DFT results

UGaKCl$_{6}$ (P$\bar{3}$1c, #163) / HSE06 / calculated smallest direct gap 3.03 eV
PuDy$_{3}$K$_{4}$S$_{8}$ (R$\bar{3}$m, #166) / r2SCAN+rVV10 / minimum Dy–S interatomic distance 2.75 Å / minimum Pu–S interatomic distance 2.80 Å / minimum K–S interatomic distance 3.14 Å
tetragonal WCaO$_{4}$ / r2SCAN / min. optical phonon freq. at Γ (imag. as negative) 84.63 1/cm / mean electronic dielectric constant ε$_{∞}$ 3.605 / n$_{avg}$ (long-wavelength limit, mean over directions) 1.899 / refractive index difference n$_{e}$ − n$_{o}$ 0.012 [expt.: electronic permittivity = 3.75 (scheelite, along c), refractive index = 1.92 (tetragonal, anisotropic), size of the birefringence = 0.016 (scheelite, single crystal, at 589 nm)]
IrURbO$_{6}$ (Imma, #74) / HSE06 / largest unsigned sphere-projected magnetic moment among iridium sites 0.66 μ_B
Te$_{2}$SO$_{7}$ (Pmn2$_{1}$, #31), chlorine on the oxygen site, Wyckoff 4b, (x, y, z) = (0.24, 0.91, 0.87) / r2SCAN+rVV10 with HSE06 band edges / ε(+1/0) − E$_{v}$ 3.15 eV / E$_{c}$ − ε(+1/0) 1.81 eV / ε(0/−1) − E$_{v}$ 3.17 eV / E$_{c}$ − ε(0/−1) 1.78 eV
VCu$_{3}$Te$_{3}$Se (R3m, #160) / r2SCAN+SOC (remark: The undoped crystal's own electrons and holes change the coefficient by 10 μV/K or more up to 10¹⁸ per cm³ at 600 K and up to 10¹⁹ at 900 K, and the second set's often at heavier doping and lower temperature too. Those values hang on the gap, and on giving electrons and holes the same relaxation time. r2SCAN usually makes a gap too narrow. HSE06 gives these bands a gap of 1.03 eV) / undoped Seebeck coefficient at 600 K in the density-of-states scattering model 482 μV/K / undoped Seebeck coefficient at 900 K in the density-of-states scattering model 312 μV/K
NbTi$_{2}$Si$_{2}$ (P4/mbm, #127) / r2SCAN / stiffness matrix element C$_{11}$ 350 GPa / stiffness matrix element C$_{12}$ 95.0 GPa / stiffness matrix element C$_{13}$ 107 GPa / stiffness matrix element C$_{33}$ 215 GPa / stiffness matrix element C$_{44}$ 123 GPa / stiffness matrix element C$_{66}$ 116 GPa
wadeite-type K$_{2}$Si$_{4}$O$_{9}$ / revTPSS / lattice constant a 6.649 Å / cell parameter along the c axis 9.593 Å [expt.: a = 6.612, c = 9.51 Å (diffraction)]
amorphous Al2Be2O5 on 4H-SiC / r2SCAN with hybrid band edges (remark: a learned potential made the glass) / VBO (barrier for holes) 3.079 eV
Lu(OH)2Cl (P21/m), holes / r2SCAN+SOC / thermopower S with 1e+18 carriers/cm³ at room temperature 593 μV/K / thermopower S with 1e+19 carriers/cm³ at room temperature 396 μV/K / thermopower S with 1e+20 carriers/cm³ at room temperature 210 μV/K / thermopower S with 1e+21 carriers/cm³ at room temperature 77 μV/K
Ag$_{2}$CaO$_{4}$ (I4$_{1}$/a, #88), nickel on the calcium site, assuming phase equilibrium with the bulk decomposition products / r2SCAN with HSE06 band edges / E$_{form}$ (E$_{F}$ at midgap) 2.38 eV
Ag6Al (I4/mmm) / r2SCAN / stiffness matrix element C$_{11}$ 151 GPa / stiffness matrix element C$_{12}$ 69.4 GPa / stiffness matrix element C$_{13}$ 96.9 GPa / stiffness matrix element C$_{33}$ 118 GPa / stiffness matrix element C$_{44}$ 48.6 GPa / stiffness matrix element C$_{66}$ 24.9 GPa
In$_{3}$Ir$_{2}$Nb$_{3}$ (P$\bar{6}$2m, #189) / r2SCAN / 4d orbital population per Nb atom (occupied states) 4.2 / E$_{F}$-referenced center of mass of the occupied Nb 4d partial DOS -2.69 eV / 5d orbital population per Ir atom (occupied states) 7.9 / E$_{F}$-referenced center of mass of the occupied Ir 5d partial DOS -3.43 eV / 5s orbital population per In atom (occupied states) 1.0 / E$_{F}$-referenced center of mass of the occupied In 5s partial DOS -6.53 eV
IrSc$_{6}$TeSe (P$\bar{6}$2c, #190) / PBEsol / enthalpy of formation -0.92 eV/atom
BaCdI4 (I41/amd) / r2SCAN+rVV10 / 5p orbital population per Ba atom (occupied states) 6.0 / normalized first moment of the occupied Ba 5p projected density of states about the VBM -12.20 eV / 4d orbital population per Cd atom (occupied states) 10 / normalized first moment of the occupied Cd 4d projected density of states about the VBM -7.50 eV / 5p orbital population per I atom (occupied states) 5.7 / normalized first moment of the occupied I 5p projected density of states about the VBM -0.99 eV
EuGdP$_{2}$O$_{8}$ (I$\bar{4}$m2, #119) / r2SCAN / electron effective mass 32.00 m_0